crystal, space group, case, functional, result, lab value
BaPd2Zn, "R-3m, No. 166", -, r2SCAN meta-GGA, volume 20.4 Å³ per atom, -
inverse perovskite La3InN, -, -, MACE-MPA-0 (machine-learned potential), volume 26.8 Å³ per atom, volume = 26.96 Å³/atom (diffraction)
CsK2As7P4, "P-1, No. 2", -, HSE06 with spin-orbit coupling, excess of the least direct gap over the band gap by HSE06 with spin-orbit coupling 0.15 eV; narrowing of HSE06's band gap by spin-orbit coupling 0.00 eV, -
CsAuF2, I4/mcm, -, HSE06 hybrid DFT, volume 25.0 Å³ per atom, -
SrSiH6, "R-3m, No. 166", -, r²SCAN+rVV10, volume 9.6 Å³ per atom, -
LiCaGaN2, P21/c, -, HSE06 hybrid DFT, computed least direct gap 3.50 eV, -
Mg5Hg4Sb, P4/mmm, -, "r²SCAN+rVV10, for the best-conducting or the mean polarisation", energy of the lowest plasmon for the best-conducting or the mean polarisation 10.26 eV, -
InAlP2, I-42d, -, r²SCAN+rVV10, net magnetic moment 0.00 μB per atom, -
In4P3As, P-4m2, -, PET-OMAD-S (machine-learned potential), elastic constant C44 40.15 GPa; Poisson's ratio (Hill average) 0.294; Vickers hardness (empirical estimate) 4.505 GPa; longitudinal speed of sound in a polycrystal 4.524 km/s; transverse speed of sound in a polycrystal 2.445 km/s; elastic Debye temperature 273.9 K, -
Ag2MoO4 (silver(I) molybdate), "Fd-3m, No. 227", "point defect V(O)^{×}, μ_O at the O-rich limit", r2SCAN meta-GGA, formation energy 3.38 eV, -
BiHfTaS6, "R3, No. 146", -, r²SCAN+rVV10, exfoliation energy 18.1 meV/Å², -
In2GaAs3, "I-4m2, No. 119", -, DFT (PBEsol), volume 26.3 Å³ per atom, -
Sn2V4C3Ge3, "P3m1, No. 156", -, rev-vdW-DF2, net magnetic moment 0.22 μB per atom, -
GeSiN2O, "Cc, No. 9", "(001) biaxial strain, ε = +1.5%", DFT-LDA, hole mass (harmonic mean over directions) 2.981 m_e, -
tetragonal cuprous mercuric iodide, -, -, r2SCAN meta-GGA, density 5.93 g/cm³; energy above competing phases -5 meV/atom; cohesive energy 2.17 eV/atom, density = 6.116 g/cm³ (tetragonal (red))
Cs2SnI2Br4, "I4/mmm, No. 139", -, HSEsol, volume 38.2 Å³ per atom, -